DFT results

## TiFeAl intermetallic in Pnma
r²SCAN results
volume: 14.2 Å³ per atom

## RbHfBr3 in P63/mmc
PBEsol results
volume: 30.2 Å³ per atom

## SrPdIrAl$_{5}$ intermetallic in Imm2
r²SCAN results
volume: 18.9 Å³ per atom

## Co$_{2}$Pd$_{3}$ZnAl$_{3}$ intermetallic in I4mm
r²SCAN results
volume: 13.4 Å³ per atom

## YNi$_{2}$Ga$_{2}$ intermetallic in I4/mmm
r²SCAN results
volume: 16.0 Å³ per atom

## Pb4SSe3 in R-3m
PBEsol results
volume: 27.7 Å³ per atom

## Li2WO3(TeO3) in P21/c
r²SCAN results
volume: 12.2 Å³ per atom
experiment: volume = 12.21 Å³/atom (293 K, diffraction)

## CaBi$_{2}$S$_{3}$O in Cm
HSE06 results
volume: 25.1 Å³ per atom

## BaBiS$_{3}$ (barium bismuth sulfide) in Pm$\bar{3}$m
HSE12 results
volume: 27.8 Å³ per atom

## ordered W$_{0.8}$Mo$_{0.2}$N in P$\bar{6}$m2, ε$_{biax}$ = -0.5% in the (11$\bar{2}$0) plane
PBEsol results
volume: 10.0 Å³ per atom

## CaS2O7 in P-1
r²SCAN results
volume: 16.8 Å³ per atom

## Fe2Pd9Bi in I4/mmm, at 2.5 GPa
SevenNet-0 (machine-learned potential) results
remark: not the ground state
volume: 15.6 Å³ per atom

## Pd$_{2}$AuSbSn in P3m1
r²SCAN results
volume: 19.8 Å³ per atom

## CdHg$_{3}$Zn$_{2}$Se$_{6}$ (cadmium mercury zinc selenide) in Cm
r²SCAN results
volume: 27.1 Å³ per atom

## K3Ce2YS6 in C2/m
r2SCAN+rVV10 results
volume: 27.1 Å³ per atom

## NaErMo$_{2}$O$_{8}$ (sodium erbium molybdenum oxide) in I$\bar{4}$
r2SCANh results
volume: 12.3 Å³ per atom

## Cd3HgSTe3 in Pm, at 3 GPa
PBEsol results
volume: 29.9 Å³ per atom

## CsMgBi intermetallic in P4/nmm
r²SCAN results
volume: 38.7 Å³ per atom

## SnGe$_{11}$Si$_{2}$ in R3m, 2 GPa
r²SCAN results
volume: 22.6 Å³ per atom

## NiCoV4O12 in C2
r2SCAN+U results
volume: 13.2 Å³ per atom

## Cd$_{0.875}$Sn$_{0.125}$Se in P6$_{3}$mc, disordered solid solution
r2SCAN+rVV10 results
remark: The cell didn't keep the structure that is given, since its atoms moved up to 0.9 Å from their sites, so its values are those of a distorted form
volume: 28.6 Å³ per atom

## Ni$_{4}$Co$_{2}$AuIn$_{3}$ intermetallic in Pm, ε$_{biax}$ = +1.5% in the (001) plane
HSE06 results
remark: doubtful
volume: 16.4 Å³ per atom

## bismuth arsenide (BiAs) in R3m
r2SCAN+rVV10 results
volume: 27.9 Å³ per atom

## ordered Ga$_{0.5}$Al$_{0.5}$N in Cm
r2SCAN+SOC results
volume: 10.9 Å³ per atom

## ordered Mg$_{0.5}$Zn$_{0.25}$Cd$_{0.25}$S$_{0.25}$Se$_{0.75}$ in Cm, 2:2 superlattice
r²SCAN results
volume: 25.0 Å³ per atom

## Ti$_{4}$Cr$_{2}$In$_{3}$C$_{3}$ (titanium chromium indium carbide) in C2/c
r²SCAN results
volume: 14.4 Å³ per atom

## In$_{2}$AsBi in I$\bar{4}$2d
HSE06 results
volume: 33.0 Å³ per atom

## Ca$_{2}$Ti$_{2}$As$_{2}$OCl$_{2}$ in I4/mmm, ε$_{biax}$ = -1.5% in the (001) plane
PET-OMat-S (machine-learned potential) results
volume: 19.1 Å³ per atom

## FrKAu$_{2}$Te$_{2}$ (francium potassium gold telluride) in P$\bar{3}$m1
PET-MAD-S 1.6 (machine-learned potential) results
volume: 34.5 Å³ per atom

## Sr$_{4}$Au$_{2}$In$_{5}$ intermetallic in P2/m
r²SCAN results
volume: 29.6 Å³ per atom

## MgRhZn intermetallic in Imma
MACE-MPA-0 (machine-learned potential) results
volume: 16.2 Å³ per atom

## CuBS2 in I-42d, -1.6% biaxial strain in the (100) plane
PET-OMAD-S (machine-learned potential) results
volume: 13.5 Å³ per atom